Calculated properties

Within SCAN, rhombohedral CrBr$_3$ (space group #148) is found to have a spin moment of Cr of 2.79 μB. In the lab, it shows an ordered moment of 2.74 μB (rhombohedral layered, for Cr, 6 K, neutron powder diffraction).
cubic Y$_2$O$_3$ was studied in GW (G0W0 from r2SCAN), where its calculated least direct gap equals 6.23 eV, its quasiparticle weight at valence top equals 0.77, its quasiparticle weight at conduction bottom equals 0.84, its calculated band gap with spin-orbit coupling equals 6.19 eV and its calculated least direct gap with spin-orbit coupling equals 6.22 eV. Experimentally, it has an optical gap of 5.61 eV (polycrystal, Tauc analysis of the UV absorption edge) and a band gap of 5.6 eV (approximate).
Sr5MnFe4O10 (space group Cmmm) was studied in HSE06 hybrid DFT, where its sizes of the largest moments within atomic spheres (Mn) equals 3.81 μB and its sizes of the largest moments within atomic spheres (Fe) equals 3.40 μB.
Within r2SCAN meta-GGA, triclinic Ga$_3$As$_3$Te$_4$Se$_2$ (space group #2) is found to have an energy of formation of 0.0 eV per atom.
Within HSE06 hybrid DFT, rhombohedral Ag$_4$MgO$_6$ (space group #166) is found to have a calculated least direct gap of 1.14 eV, a calculated band gap with spin-orbit coupling of 0.97 eV and a calculated least direct gap with spin-orbit coupling of 1.11 eV.
A Pb substitutional on In (Pb$_{In}$) (site 1 of 3) in monoclinic In$_3$Ga$_3$P$_2$Sb$_4$ (space group #8) (1 out of 9) was studied in PET-OMAD-S (machine-learned potential), where its substitution energy equals 0.7 eV.
Ti8Ir (space group I4/mmm) (at 12 GPa) was studied in DFT (PBEsol), where its volume equals 15 Å³ per atom.
triclinic C$_2$H$_8$Cl$_2$N$_4$Se$_2$Zn (space group #2) was studied in HSE06+D3 (remark: doubtful), where its mean electron mass equals 1.81 electron masses.